First-principles data

- BaNiF$_{4}$ (space group Cmc2$_{1}$): r²SCANh volume 14.4 Å³ per atom; vs experiment: volume = 14.59 Å³/atom (296 K, diffraction)
- InTa$_{3}$Bi$_{5}$ (space group P6/mmm): CHGNet 0.3.0 (machine-learned potential) volume 28.8 Å³ per atom
- Nb$_{2}$Mn (space group I4/mmm): r²SCAN volume 15.6 Å³ per atom
- InSb-I, under uniaxial strain of +3.6% in the [110] direction: PET-MAD-S 1.6 (machine-learned potential) volume 35.5 Å³ per atom; vs experiment: unstrained InSb (F-43m): volume = 34.12 Å³/atom (diffraction)
- Pb$_{2}$HfTiO$_{6}$ (space group R3m), spin-restricted: r²SCAN volume 13.3 Å³ per atom
- La$_{2}$TiO$_{5}$ (space group P2$_{1}$/m): r²SCAN+U volume 15.7 Å³ per atom; vs experiment: La2TiO5 (Pnma): volume = 15.32 Å³/atom (diffraction)
- ordered Zr$_{0.5}$Hf$_{1.5}$Ta (space group P4/mmm): MS1 volume 20.3 Å³ per atom
- Ca$_{6}$SnSiO$_{2}$ (space group P4/mmm), (110) plane strained biaxially by +2.4%: GGA-PBEsol volume 21.8 Å³ per atom
- Ba$_{3}$Mg$_{8}$V(PO$_{4}$)$_{8}$ (space group P$\bar{3}$): r²SCAN0 volume 13.8 Å³ per atom
- In$_{4}$As$_{3}$Bi (space group P$\bar{4}$3m): revPBE0 volume 31.1 Å³ per atom
- spinel In$_{2}$CdS$_{4}$: SevenNet-0 (machine-learned potential) volume 23.9 Å³ per atom; vs experiment: volume = 22.48 Å³/atom (diffraction)
- Au$_{4}$AlGa$_{3}$O$_{8}$ (space group P1): GGA-PBEsol volume 15.2 Å³ per atom
- Tb$_{4}$FeCr$_{3}$O$_{12}$ (space group P$\bar{1}$): r²SCAN+rVV10 volume 11.0 Å³ per atom
- AgFe(CO3)2 (space group R-3): r²SCAN+U volume 10.9 Å³ per atom
- Ru3UCs2O12 (space group R-3m): r²SCAN volume 15.5 Å³ per atom
- InGa$_{6}$As$_{6}$Sb (space group R3m), 8 GPa: GFN1-xTB (tight binding) volume 22.4 Å³ per atom
- Cu5FeGa4Rh2O13 (space group P-6m2): r²SCAN+U volume 11.2 Å³ per atom
- Cu$_{2}$SiSe$_{3}$ (space group Imm2): PET-OMAD-S (machine-learned potential) volume 20.3 Å³ per atom
- Y$_{2}$Hg$_{9}$Ge$_{4}$F$_{24}$ (space group P$\bar{1}$): r²SCAN+D4 volume 16.1 Å³ per atom
- Ta2NbZn (space group P21/m): r²SCAN volume 17.1 Å³ per atom
- Zr$_{2}$Rh$_{3}$In$_{2}$ (space group R$\bar{3}$m): r²SCAN volume 18.8 Å³ per atom
- VMnAl2 (space group F-43m): r²SCAN volume 13.9 Å³ per atom
- TbNiIn$_{2}$ (space group Cmcm): r²SCAN volume 20.6 Å³ per atom
- GaV$_{2}$S$_{4}$ (space group Imm2): r²SCAN volume 18.9 Å³ per atom
- In13Ga14Sn2P27 (space group Pm): r²SCANh volume 23.1 Å³ per atom
- Ti3InN (space group Pm-3m): LDA volume 13.9 Å³ per atom
- C$_{12}$H$_{12}$CuN$_{10}$O$_{6}$ (space group P$\bar{1}$): r²SCAN+rVV10 volume 9.8 Å³ per atom; vs experiment: volume = 10.34 Å³/atom (173 K, diffraction)
- AuAl (space group Pnma): r²SCAN volume 17.3 Å³ per atom
- Zn$_{2}$PtSn (space group Cmc2$_{1}$): r²SCAN volume 18.0 Å³ per atom
- CsMg(NH)(NH$_{2}$) (space group Pnma): r²SCAN+rVV10 volume 13.5 Å³ per atom
- NbFeRhIr (space group I$\bar{4}$m2): r²SCAN volume 14.5 Å³ per atom
- LiTlO$_{2}$ (space group I4$_{1}$/amd): r²SCAN volume 11.9 Å³ per atom